{"compound": "CaCu₃Cr₂Sb₂O₁₂", "space_group": "Pn3̄", "method": "r²SCAN+U", "ratio of bulk to shear moduli (K/G)": 1.88, "longitudinal wave speed cL [km/s]": 7.64, "transverse speed of sound [km/s]": 4.26, "average elastic wave velocity vm [km/s]": 4.75, "Debye temperature (ΘD) [K]": 648, "κph,min [W m⁻¹ K⁻¹]": 1.9}
{"compound": "ordered BaCu₂Sb₁.₅As₀.₅", "space_group": "P4̄m2", "method": "DFT-r2SCAN", "remark": "metallic, and in good metals electrons carry most of the heat", "ratio of bulk to shear moduli (K/G)": 2.16, "longitudinal wave speed cL [km/s]": 3.87, "transverse speed of sound [km/s]": 2.07, "average elastic wave velocity vm [km/s]": 2.31, "Debye temperature (ΘD) [K]": 243, "κph,min [W m⁻¹ K⁻¹]": 0.56}
{"compound": "La₄Bi₂AsN₂", "space_group": "C2/m", "method": "r²SCAN+rVV10", "remark": "metallic, and in good metals electrons carry most of the heat", "ratio of bulk to shear moduli (K/G)": 1.92, "longitudinal wave speed cL [km/s]": 3.17, "transverse speed of sound [km/s]": 1.76, "average elastic wave velocity vm [km/s]": 1.96, "Debye temperature (ΘD) [K]": 186, "κph,min [W m⁻¹ K⁻¹]": 0.38}
{"compound": "Ba₃Mg₂Ag₄Zn₂", "space_group": "P3̄m1", "method": "DFT-r2SCAN", "remark": "metallic, and in good metals electrons carry most of the heat", "ratio of bulk to shear moduli (K/G)": 4.61, "longitudinal wave speed cL [km/s]": 2.83, "transverse speed of sound [km/s]": 1.16, "average elastic wave velocity vm [km/s]": 1.32, "Debye temperature (ΘD) [K]": 127, "κph,min [W m⁻¹ K⁻¹]": 0.30}
{"compound": "BaScGa", "space_group": "P4/nmm", "method": "DFT-r2SCAN", "remark": "metallic, and in good metals electrons carry most of the heat", "ratio of bulk to shear moduli (K/G)": 1.78, "longitudinal wave speed cL [km/s]": 3.69, "transverse speed of sound [km/s]": 2.09, "average elastic wave velocity vm [km/s]": 2.32, "Debye temperature (ΘD) [K]": 220, "κph,min [W m⁻¹ K⁻¹]": 0.44}
{"compound": "ordered Hg₀.₇₅Zn₀.₂₅Te", "space_group": "I4̄2m", "method": "r²SCAN+rVV10", "ratio of bulk to shear moduli (K/G)": 2.91, "longitudinal wave speed cL [km/s]": 2.98, "transverse speed of sound [km/s]": 1.45, "average elastic wave velocity vm [km/s]": 1.63, "Debye temperature (ΘD) [K]": 151, "κph,min [W m⁻¹ K⁻¹]": 0.32}
{"compound": "NaSi₆", "space_group": "Cmcm", "method": "DFT-r2SCAN", "remark": "metallic, and in good metals electrons carry most of the heat", "ratio of bulk to shear moduli (K/G)": 2.08, "longitudinal wave speed cL [km/s]": 7.51, "transverse speed of sound [km/s]": 4.06, "average elastic wave velocity vm [km/s]": 4.53, "Debye temperature (ΘD) [K]": 506, "κph,min [W m⁻¹ K⁻¹]": 1.2}
{"compound": "ScMn₂Pt₉", "space_group": "P4/mmm", "method": "DFT-r2SCAN", "remark": "metallic, and in good metals electrons carry most of the heat", "ratio of bulk to shear moduli (K/G)": 2.47, "longitudinal wave speed cL [km/s]": 4.46, "transverse speed of sound [km/s]": 2.29, "average elastic wave velocity vm [km/s]": 2.56, "Debye temperature (ΘD) [K]": 308, "κph,min [W m⁻¹ K⁻¹]": 0.82}
{"compound": "Rh₂CrSi", "space_group": "I4/mmm", "method": "DFT-r2SCAN", "remark": "metallic, and in good metals electrons carry most of the heat", "ratio of bulk to shear moduli (K/G)": 2.46, "longitudinal wave speed cL [km/s]": 6.27, "transverse speed of sound [km/s]": 3.22, "average elastic wave velocity vm [km/s]": 3.61, "Debye temperature (ΘD) [K]": 456, "κph,min [W m⁻¹ K⁻¹]": 1.3}
{"compound": "Mg₃Zr₂In₃", "space_group": "Pmmm", "method": "DFT-r2SCAN", "remark": "metallic, and in good metals electrons carry most of the heat", "ratio of bulk to shear moduli (K/G)": 1.41, "longitudinal wave speed cL [km/s]": 5.03, "transverse speed of sound [km/s]": 3.04, "average elastic wave velocity vm [km/s]": 3.36, "Debye temperature (ΘD) [K]": 360, "κph,min [W m⁻¹ K⁻¹]": 0.80}
{"compound": "YFe₆Ge₆", "space_group": "Cmcm", "method": "DFT-r2SCAN", "remark": "metallic, and in good metals electrons carry most of the heat", "ratio of bulk to shear moduli (K/G)": 1.58, "longitudinal wave speed cL [km/s]": 5.55, "transverse speed of sound [km/s]": 3.26, "average elastic wave velocity vm [km/s]": 3.61, "Debye temperature (ΘD) [K]": 443, "κph,min [W m⁻¹ K⁻¹]": 1.1, "experimental value": "Debye temperature 486 K (calorimetric, T³ term of the heat capacity)"}
{"compound": "Zr₅Fe₄Ru", "space_group": "P4/mmm", "method": "DFT-r2SCAN", "remark": "metallic, and in good metals electrons carry most of the heat", "ratio of bulk to shear moduli (K/G)": 2.20, "longitudinal wave speed cL [km/s]": 5.34, "transverse speed of sound [km/s]": 2.84, "average elastic wave velocity vm [km/s]": 3.17, "Debye temperature (ΘD) [K]": 372, "κph,min [W m⁻¹ K⁻¹]": 0.95}
{"compound": "Gd₄Ga₂O₉", "space_group": "P2₁/c", "method": "DFT-r2SCAN", "ratio of bulk to shear moduli (K/G)": 1.93, "longitudinal wave speed cL [km/s]": 5.33, "transverse speed of sound [km/s]": 2.95, "average elastic wave velocity vm [km/s]": 3.29, "Debye temperature (ΘD) [K]": 401, "κph,min [W m⁻¹ K⁻¹]": 1.1}
{"compound": "TaFeSi", "space_group": "Pnma", "method": "DFT-r2SCAN", "remark": "metallic, and in good metals electrons carry most of the heat", "ratio of bulk to shear moduli (K/G)": 1.72, "longitudinal wave speed cL [km/s]": 5.68, "transverse speed of sound [km/s]": 3.25, "average elastic wave velocity vm [km/s]": 3.61, "Debye temperature (ΘD) [K]": 450, "κph,min [W m⁻¹ K⁻¹]": 1.2}
{"compound": "SrLa4P5", "space_group": "Immm", "method": "r²SCAN+rVV10", "remark": "metallic, and in good metals electrons carry most of the heat", "ratio of bulk to shear moduli (K/G)": 2.06, "longitudinal wave speed cL [km/s]": 4.92, "transverse speed of sound [km/s]": 2.67, "average elastic wave velocity vm [km/s]": 2.98, "Debye temperature (ΘD) [K]": 292, "κph,min [W m⁻¹ K⁻¹]": 0.62}
{"compound": "NbCo₄Ir", "space_group": "F4̄3m", "method": "DFT-r2SCAN", "remark": "metallic, and in good metals electrons carry most of the heat", "ratio of bulk to shear moduli (K/G)": 2.64, "longitudinal wave speed cL [km/s]": 5.61, "transverse speed of sound [km/s]": 2.82, "average elastic wave velocity vm [km/s]": 3.16, "Debye temperature (ΘD) [K]": 406, "κph,min [W m⁻¹ K⁻¹]": 1.2}
{"compound": "LaAg₂SnSi", "space_group": "I4mm", "method": "DFT-r2SCAN", "remark": "metallic, and in good metals electrons carry most of the heat", "ratio of bulk to shear moduli (K/G)": 1.86, "longitudinal wave speed cL [km/s]": 4.37, "transverse speed of sound [km/s]": 2.45, "average elastic wave velocity vm [km/s]": 2.72, "Debye temperature (ΘD) [K]": 289, "κph,min [W m⁻¹ K⁻¹]": 0.65}
{"compound": "YBi₂O₄Te", "space_group": "P4/mmm", "method": "DFT-r2SCAN", "remark": "metallic, and in good metals electrons carry most of the heat", "ratio of bulk to shear moduli (K/G)": 2.00, "longitudinal wave speed cL [km/s]": 3.81, "transverse speed of sound [km/s]": 2.09, "average elastic wave velocity vm [km/s]": 2.33, "Debye temperature (ΘD) [K]": 260, "κph,min [W m⁻¹ K⁻¹]": 0.63}
{"compound": "TcAl₄", "space_group": "Cm", "method": "DFT-r2SCAN", "remark": "metallic, and in good metals electrons carry most of the heat", "ratio of bulk to shear moduli (K/G)": 1.68, "longitudinal wave speed cL [km/s]": 7.31, "transverse speed of sound [km/s]": 4.21, "average elastic wave velocity vm [km/s]": 4.67, "Debye temperature (ΘD) [K]": 562, "κph,min [W m⁻¹ K⁻¹]": 1.4}
{"compound": "Co₄SnS₈", "space_group": "F4̄3m", "method": "DFT-r2SCAN", "ratio of bulk to shear moduli (K/G)": 2.03, "longitudinal wave speed cL [km/s]": 5.55, "transverse speed of sound [km/s]": 3.03, "average elastic wave velocity vm [km/s]": 3.38, "Debye temperature (ΘD) [K]": 385, "κph,min [W m⁻¹ K⁻¹]": 0.95}
{"compound": "Ca2Pt2Zn", "space_group": "Immm", "method": "DFT-r2SCAN", "remark": "metallic, and in good metals electrons carry most of the heat", "ratio of bulk to shear moduli (K/G)": 2.34, "longitudinal wave speed cL [km/s]": 4.01, "transverse speed of sound [km/s]": 2.09, "average elastic wave velocity vm [km/s]": 2.34, "Debye temperature (ΘD) [K]": 253, "κph,min [W m⁻¹ K⁻¹]": 0.60}
{"compound": "La₆Mg₅Ga", "space_group": "Cmmm", "method": "DFT-r2SCAN", "remark": "metallic, and in good metals electrons carry most of the heat", "ratio of bulk to shear moduli (K/G)": 1.73, "longitudinal wave speed cL [km/s]": 3.74, "transverse speed of sound [km/s]": 2.13, "average elastic wave velocity vm [km/s]": 2.37, "Debye temperature (ΘD) [K]": 226, "κph,min [W m⁻¹ K⁻¹]": 0.46}
{"compound": "FeZn₄", "space_group": "I4/m", "method": "DFT-r2SCAN", "remark": "metallic, and in good metals electrons carry most of the heat", "ratio of bulk to shear moduli (K/G)": 2.96, "longitudinal wave speed cL [km/s]": 4.48, "transverse speed of sound [km/s]": 2.16, "average elastic wave velocity vm [km/s]": 2.43, "Debye temperature (ΘD) [K]": 305, "κph,min [W m⁻¹ K⁻¹]": 0.87}
{"compound": "delta-cadmium iodate", "method": "r²SCAN+rVV10", "ratio of bulk to shear moduli (K/G)": 2.06, "longitudinal wave speed cL [km/s]": 3.67, "transverse speed of sound [km/s]": 1.99, "average elastic wave velocity vm [km/s]": 2.22, "Debye temperature (ΘD) [K]": 265, "κph,min [W m⁻¹ K⁻¹]": 0.69}
{"compound": "ScHfNi2Ga4", "space_group": "Amm2", "method": "DFT-r2SCAN", "remark": "metallic, and in good metals electrons carry most of the heat", "ratio of bulk to shear moduli (K/G)": 1.68, "longitudinal wave speed cL [km/s]": 5.36, "transverse speed of sound [km/s]": 3.09, "average elastic wave velocity vm [km/s]": 3.43, "Debye temperature (ΘD) [K]": 413, "κph,min [W m⁻¹ K⁻¹]": 1.1}
{"compound": "Ti₅NiPd₄", "space_group": "P4/mmm", "method": "DFT-r2SCAN", "remark": "metallic, and in good metals electrons carry most of the heat", "ratio of bulk to shear moduli (K/G)": 2.85, "longitudinal wave speed cL [km/s]": 5.45, "transverse speed of sound [km/s]": 2.66, "average elastic wave velocity vm [km/s]": 2.99, "Debye temperature (ΘD) [K]": 361, "κph,min [W m⁻¹ K⁻¹]": 0.98}
{"compound": "Mg6GaSn2", "space_group": "Immm", "method": "DFT-r2SCAN", "remark": "metallic, and in good metals electrons carry most of the heat", "ratio of bulk to shear moduli (K/G)": 1.51, "longitudinal wave speed cL [km/s]": 5.03, "transverse speed of sound [km/s]": 2.99, "average elastic wave velocity vm [km/s]": 3.31, "Debye temperature (ΘD) [K]": 338, "κph,min [W m⁻¹ K⁻¹]": 0.72}
{"compound": "Sr₂CaWO₆", "space_group": "P2₁/c", "method": "DFT-r2SCAN", "ratio of bulk to shear moduli (K/G)": 1.96, "longitudinal wave speed cL [km/s]": 6.01, "transverse speed of sound [km/s]": 3.31, "average elastic wave velocity vm [km/s]": 3.69, "Debye temperature (ΘD) [K]": 458, "κph,min [W m⁻¹ K⁻¹]": 1.2}
{"compound": "Ta2Mn", "space_group": "I4/mmm", "method": "DFT-r2SCAN", "remark": "metallic, and in good metals electrons carry most of the heat", "ratio of bulk to shear moduli (K/G)": 2.13, "longitudinal wave speed cL [km/s]": 5.07, "transverse speed of sound [km/s]": 2.73, "average elastic wave velocity vm [km/s]": 3.05, "Debye temperature (ΘD) [K]": 364, "κph,min [W m⁻¹ K⁻¹]": 0.94}
{"compound": "Ca₂NiPd₃Ge₄", "space_group": "P4̄m2", "method": "DFT-r2SCAN", "remark": "metallic, and in good metals electrons carry most of the heat", "ratio of bulk to shear moduli (K/G)": 3.65, "longitudinal wave speed cL [km/s]": 4.48, "transverse speed of sound [km/s]": 2.01, "average elastic wave velocity vm [km/s]": 2.26, "Debye temperature (ΘD) [K]": 256, "κph,min [W m⁻¹ K⁻¹]": 0.68}
{"compound": "Ni5ZnB2", "space_group": "Immm", "method": "DFT-r2SCAN", "remark": "metallic, and in good metals electrons carry most of the heat", "ratio of bulk to shear moduli (K/G)": 2.52, "longitudinal wave speed cL [km/s]": 6.19, "transverse speed of sound [km/s]": 3.15, "average elastic wave velocity vm [km/s]": 3.53, "Debye temperature (ΘD) [K]": 489, "κph,min [W m⁻¹ K⁻¹]": 1.5}
{"compound": "Sc8Sb3PTe4", "space_group": "R-3m", "method": "DFT-r2SCAN", "remark": "metallic, and in good metals electrons carry most of the heat", "ratio of bulk to shear moduli (K/G)": 1.64, "longitudinal wave speed cL [km/s]": 4.89, "transverse speed of sound [km/s]": 2.84, "average elastic wave velocity vm [km/s]": 3.15, "Debye temperature (ΘD) [K]": 322, "κph,min [W m⁻¹ K⁻¹]": 0.69}